r²SCAN+rVV10 predicts that TiS2 (space group P63mc, hexagonal) has a volume of 19.6 Å³ per atom. Experimentally, TiS2 (C2/m) has a volume of 39.12 Å³/atom (diffraction).

DFT-LDA gives HfZrZn2 (space group Fm-3m, cubic) a formation energy of -0.22 eV per atom.

r2SCAN meta-GGA gives Ba2PtRhN2 (space group Pmmm) a permittivity at 633 nm (ε1) of 0.71 and a permittivity at 633 nm (ε2) of 4.1.

r²SCAN+SOC gives L12 Ni3Pt (space group Pm-3m) an orbital moments (spins along a, Ni) of 0.035 μB and an orbital moments (spins along a, Pt) of 0.102 μB.

r2SCAN meta-GGA predicts that FePt2Be (space group I4/mmm) has a volume of 13.0 Å³ per atom.

r2SCAN meta-GGA predicts that MgRhAuZn (space group Pmmm, orthorhombic) has a unscreened plasma energy of free electrons of 5.20 eV, a least unscreened plasma energy over polarisations of 4.18 eV, a plasmonic quality −ε1/ε2 at 633 nm of 0.16, a sunlight absorbed by an opaque piece of 40 %, a daylight through a 10 nm film of 29 % and a width of hyperbolic range of 0.00 eV.

r²SCAN with HSE06 band edges gives an Al-for-Zr substitution in Hf7ZrO16 (space group P-1, triclinic) a unpaired electrons (charge +1) of 0.00, a unpaired electrons (charge 0) of 1 and a unpaired electrons (charge -1) of 0.00.

HSE06 hybrid DFT predicts that Ga2AlPAs2 (space group P3m1, trigonal) ((0001)-plane biaxial strain: -0.75%) has a calculated smallest direct gap of 2.080 eV.

r2SCAN meta-GGA gives Hf2Pd9Pt (space group P4/mmm) a mean Bader basin volume (Hf) of 12.2 Å³, a mean Bader basin volume (Pd) of 16.1 Å³ and a mean Bader basin volume (Pt) of 17.9 Å³.

r2SCAN meta-GGA gives SrHg2F8 (space group I422, tetragonal) a mean on site force constant (Sr) of 116 N/m, a mean on site force constant (Hg) of 341 N/m and a mean on site force constant (F) of 94 N/m.

HSE06+SOC predicts that hole transport in SrMgGe (space group Pnma, orthorhombic) has a Seebeck coefficient at 900 K (doping 1e+18 per cm³) of -60 μV/K, a Seebeck coefficient at 900 K (doping 1e+19 per cm³) of 101 μV/K, a Seebeck coefficient at 900 K (doping 1e+20 per cm³) of 222 μV/K and a Seebeck coefficient at 900 K (doping 1e+21 per cm³) of 92 μV/K.

r²SCAN+rVV10 gives Mo2TeS3 (space group P3m1, trigonal) a distance to the next valence band of 0.69 eV.

r²SCAN+rVV10 predicts that Cu2Fe2WS5 (space group P21/c, monoclinic) has a volume of 16.9 Å³ per atom.

scattering in proportion to the density of states in r²SCAN gives BaSi2-type BaGe2 (temperature: 900) a Seebeck coefficient without doping at 900 K, with scattering in proportion to the density of states of 142 μV/K.

r²SCAN+U gives a neutral O vacancy in MnSb2O6 (space group P321) a change of the net moment by a vacancy of 0.00 μB.

HSE06 hybrid DFT predicts that Pb on Ti's site in amorphous TiO2 (mean over sites) (remark: this method missed its lab check; a learned potential made the glass) has a vertical level above valence band (charge +1 to 0) of 2.23 eV, a vertical level below conduction band (charge +1 to 0) of 2.02 eV, a vertical level above valence band (charge 0 to -1) of 3.98 eV, a vertical level below conduction band (charge 0 to -1) of 0.26 eV, a vertical level above valence band (charge -1 to 0) of 1.41 eV and a vertical level below conduction band (charge -1 to 0) of 2.83 eV.